Calculated properties

* Cs₂CN₂ (C2/m): DFT-PBE enthalpy of formation -0.42 eV/atom
* ScPt2In (Fm-3m): DFT-r2SCAN crystal density 13.01 g/cm3, ΔE vs. competing phases 7 meV/atom, E_coh per atom 5.46 eV/atom, density of states at the Fermi level 0.43 per eV per atom
* barium palladium arsenide BaPd₅As₃ (Cmcm): DFT-r2SCAN enthalpy of formation -0.68 eV/atom
* barium aluminum fluoride BaAl₂F₈ (I4/mmm): DFT-r2SCAN crystal density 3.57 g/cm3, ΔE vs. competing phases 41 meV/atom, E_coh per atom 5.43 eV/atom
* Ta₄C₂N (I4/mmm): DFT-r2SCAN net magnetization 0.00 Bohr magnetons per atom
* B2 CoAl (Pm-3m), +2.25% uniaxial strain along [110]: SevenNet-l3i5 (machine-learned potential) lowest q = 0 optical phonon frequency ν_opt (minus sign if imaginary) 275.5 cm-1
* SrPt2 (Fd-3m): DFT-PBE net magnetization 0.00 Bohr magnetons per atom
* CsCl-type YAg: DFT-PBEsol mean atomic volume 23.0 Å3/atom [experimental value: volume 23.52 Å³/atom (diffraction)]
* intermetallic Li₈BaZn (P6̄): DFT-PBEsol crystal density 1.80 g/cm3, density of states at the Fermi level 0.63 per eV per atom
* sodium auride (NaAu) (P6₃/mmc), wavelength: 633, thickness: 10: DFT-PBEsol b* (yellowness/blueness) 15, chroma C* 15, solar absorptance of a flat surface 29 %, light transmittance τv of a layer of thickness 10 nm under daylight illumination 54 %, spectral width of the hyperbolic region 0.09 eV, difference in %R between polarizations (λ = 633 nm) 52 points
* PdPtTe₄O₁₀ (P1̄), two-dimensional structure, 1-layer-thick film: DFT-HSE06 surface electron affinity (EA) 3.53 eV
* titanium tantalum niobium carbide TiTaNb₂C₄ (P4/mmm): DFT-PBEsol crystal density 8.935 g/cm3, mean nearest-neighbour (NN) spacing 2.207 angstrom, unit-cell parameter a 4.413 angstrom, lattice constant c 4.415 angstrom, mean Ti-site bond distance (CN = 6) 2.207 angstrom
* calcium lanthanum germanide Ca₂La₃Ge₃ (P6₃/mcm): DFT-r2SCAN abs(P(EF)) 48 %
* intermetallic Ta₉W₅Rh₂ (I4/mmm): DFT-PBE mean atomic volume 17.0 Å3/atom
* Cs₂SiP₂ (Ibam): r2SCAN+rVV10 crystal density 3.65 g/cm3, E_coh per atom 3.34 eV/atom
* GdNiSn (Pnma): DFT-r2SCAN crystal density 8.98 g/cm3, E_coh per atom 4.63 eV/atom, density of states at the Fermi level 0.57 per eV per atom
* intermetallic Cs₂Au₂Cd (Immm): DFT-r2SCAN enthalpy of formation -0.24 eV/atom
* PbSiGe₂ (P4̄m2), silicon-site antimony (Sb_Si), 1/8 substitution: DFT-PBEsol ΔE_sub 0.36 eV
* rubidium tantalum oxide Rb₃TaO₈ (I4̄2m): PET-OMAD-S (machine-learned potential) bulk elastic modulus 33 GPa
* BaAu2(CN)4 (I4/mmm): DFT-r2SCAN mean atomic volume 19.8 Å3/atom
* L12 Pt3Zn (Pm-3m): r2SCAN with the coupling to phonons electronic specific heat coefficient γ calculated with r2SCAN 13.78 mJ/(mol K²)
* Li2Pt3Cd7 (P-3m1): r2SCAN, from the optical spectrum plasma frequency of the Drude term 7.08 eV
* titanium zirconium oxide Ti₃ZrO₈ (Pmm2), neutral vacant oxygen site (Va_O) (site 5 of 6), calculated in a cell of 48 atoms: DFT-PBEsol average outward relaxation of the first-neighbor shell around the defect 0.084 angstrom, largest displacement of a host atom 0.339 angstrom
* BaFe₂SeS₃ (Cm): DFT-r2SCAN enthalpy of formation -1.13 eV/atom
* (0001) Ti₆N₂H surface (P3̄1m): DFT-r2SCAN surface energy per unit area 2.39 J m-2
* intermetallic RuCuAl₂ (P4/mmm): MACE-MPA-0 (machine-learned potential) c44 88.75 GPa, polycrystalline Poisson's ratio ν (Hill average) 0.265, vL (polycrystal) 6.441 km s⁻¹, transverse wave speed cT in a polycrystalline solid 3.645 km s⁻¹, Debye temperature ΘD from the average sound velocity 507.9 K
* RbYbF3 (Pm-3m): DFT-r2SCAN crystal density 5.59 g/cm3, E_coh per atom 4.65 eV/atom
* SnBiSbTe₄, two-dimensional structure, 2L, θ = 180°, Te aligned over a deeper Te atom: DFT-PBEsol (remark: doubtful) electron affinity (EA) 4.35 eV
* AgAl3S5 (P3m1): r2SCANh net magnetization 0.00 Bohr magnetons per atom
* intermetallic NbWMo (I4mm): DFT-PBEsol mean atomic volume 16.1 Å3/atom
* Cs2LiVO4 (Cmc21), temperature: 300: DFT-r2SCAN lattice contribution to the thermal conductivity at 300 K, maximized over direction (Boltzmann equation, r2SCAN functional) 1.35 W/(m K), average lattice thermal conductivity κL at 300 K without isotope scattering (Boltzmann transport equation, r2SCAN) 0.99 W/(m K), τ_4ph⁻¹/τ_tot⁻¹ for heat-carrying modes (r2SCAN-BTE, T = 300 K) 21 %, phonon mean free path at which the normalized cumulative κL reaches 0.5 (BTE with r2SCAN, T = 300 K) 10.2 nm
* protactinium vanadium oxide Pa₂VO₆ (C2/m): DFT-r2SCAN crystal density 9.08 g/cm3, E_coh per atom 7.30 eV/atom, density of states at the Fermi level 0.29 per eV per atom